Simulation summary

Ca7H12Cl2 in P-6 / r²SCAN (remark: without LO-TO splitting) / highest zone-center phonon frequency: 1163 cm⁻¹
Ca3MgN in Pm-3m / GGA-PBEsol (remark: without LO-TO splitting) / highest zone-center phonon frequency: 260 cm⁻¹
Ba2Au4CuGe3 in P-4m2 / PET-MAD-S 1.6 (machine-learned potential) (remark: without LO-TO splitting) / highest zone-center phonon frequency: 172 cm⁻¹
ordered Si0.5Ge0.5 in Imm2, under biaxial strain of -1.6% in the (001) plane / GFN1-xTB (tight binding) (remark: without LO-TO splitting) / highest zone-center phonon frequency: 396 cm⁻¹ [experiment: Si0.5Ge0.5 (diamond-type random alloy, Fd-3m): highest zone-centre phonon 490 cm⁻¹ (film, 300 K, Raman scattering)]
PbSe3 in P21/m / r2SCAN+rVV10 (remark: without LO-TO splitting) / highest zone-center phonon frequency: 365 cm⁻¹
MgInBi in F-43m / WC (remark: without LO-TO splitting) / highest zone-center phonon frequency: 207 cm⁻¹
Ta2PtSiGe in I4/m / PET-OMat-S (machine-learned potential) (remark: without LO-TO splitting) / highest zone-center phonon frequency: 422 cm⁻¹
ordered In0.5Al0.5P in P3m1 / GGA-PBEsol (remark: without LO-TO splitting) / highest zone-center phonon frequency: 410 cm⁻¹
CaNi3ZnAl in P2/m / r²SCAN (remark: without LO-TO splitting) / highest zone-center phonon frequency: 363 cm⁻¹
CaScZn4 in Pmmm, under biaxial strain of -2% in the (001) plane / HSE (remark: without LO-TO splitting) / highest zone-center phonon frequency: 240 cm⁻¹
cobalt(II) telluride in P63/mmc, at the lattice parameters of CrTe / r²SCAN (remark: without LO-TO splitting) / highest zone-center phonon frequency: 121 cm⁻¹
Cr8Co in I4/mmm / MEAM (force field) (remark: without LO-TO splitting) / highest zone-center phonon frequency: 299 cm⁻¹
Y2ZnHfO6 in C2/m / SevenNet-l3i5+D3(BJ) (machine-learned potential) (remark: without LO-TO splitting) / highest zone-center phonon frequency: 701 cm⁻¹
Ag3CuI4 in I-42m / r2SCAN+rVV10 (remark: without LO-TO splitting) / highest zone-center phonon frequency: 141 cm⁻¹
MnFeTe2 in P-4m2 / BEEF-vdW (remark: without LO-TO splitting) / highest zone-center phonon frequency: 272 cm⁻¹
Zn2AsPO7 in Cm / r²SCAN (remark: has imaginary modes; without LO-TO splitting) / highest zone-center phonon frequency: 1132 cm⁻¹
ScRu6P4 in P-6m2 / r²SCAN (remark: without LO-TO splitting) / highest zone-center phonon frequency: 452 cm⁻¹
W6Ni7 in R-3m / SevenNet-0 (machine-learned potential) (remark: without LO-TO splitting) / highest zone-center phonon frequency: 393 cm⁻¹
ordered Si0.5Sn0.5 in P63mc, under biaxial strain of -1.5% in the (0001) plane, other dimensions fixed / MACE-MPA-0 (machine-learned potential) (remark: without LO-TO splitting) / highest zone-center phonon frequency: 323 cm⁻¹
Yb4Sb2O in I4/mmm / GGA-PBEsol (remark: without LO-TO splitting) / highest zone-center phonon frequency: 355 cm⁻¹
K2CrO4 in Pnma / r²SCAN (remark: without LO-TO splitting) / highest zone-center phonon frequency: 976 cm⁻¹
HfRh in Pm-3m / r²SCAN (remark: without LO-TO splitting) / highest zone-center phonon frequency: 143 cm⁻¹
ScNbP2 in R-3m / MACE-MPA-0 (machine-learned potential) (remark: without LO-TO splitting) / highest zone-center phonon frequency: 350 cm⁻¹
LaZr2Ir2 in I4/mmm / PET-MAD-S 1.6 (machine-learned potential) (remark: without LO-TO splitting) / highest zone-center phonon frequency: 222 cm⁻¹
CsBi2CuS4 in Cmc21 / r2SCAN+rVV10 (remark: without LO-TO splitting) / highest zone-center phonon frequency: 306 cm⁻¹
VRuO4 in Cmmm, on the lattice of TaRuO4 / HSE (remark: without LO-TO splitting) / highest zone-center phonon frequency: 598 cm⁻¹
barium molybdate in Cmcm / r²SCAN (remark: without LO-TO splitting) / highest zone-center phonon frequency: 911 cm⁻¹ [experiment: BaMoO4 (I41/a): highest zone-centre phonon 892 cm⁻¹ (spontaneous Raman)]
YInSe2 in R3m / GGA-PBEsol (remark: without LO-TO splitting) / highest zone-center phonon frequency: 197 cm⁻¹
Ru2CuAl3 in P4/mmm / GGA-PBEsol (remark: without LO-TO splitting) / highest zone-center phonon frequency: 377 cm⁻¹
YLuFe2In4 in Amm2 / MACE-MPA-0 (machine-learned potential) (remark: without LO-TO splitting) / highest zone-center phonon frequency: 180 cm⁻¹
4H-BaMnO3 in P63/mmc / r2SCAN+U (remark: without LO-TO splitting) / highest zone-center phonon frequency: 718 cm⁻¹ [experiment: BaMnO3 (P63mc): highest zone-centre phonon 660 cm⁻¹ (single crystal, 295 K, Raman)]
BeZn3S4 in P-4m2 / PET-OMAD-S (machine-learned potential) (remark: without LO-TO splitting) / highest zone-center phonon frequency: 563 cm⁻¹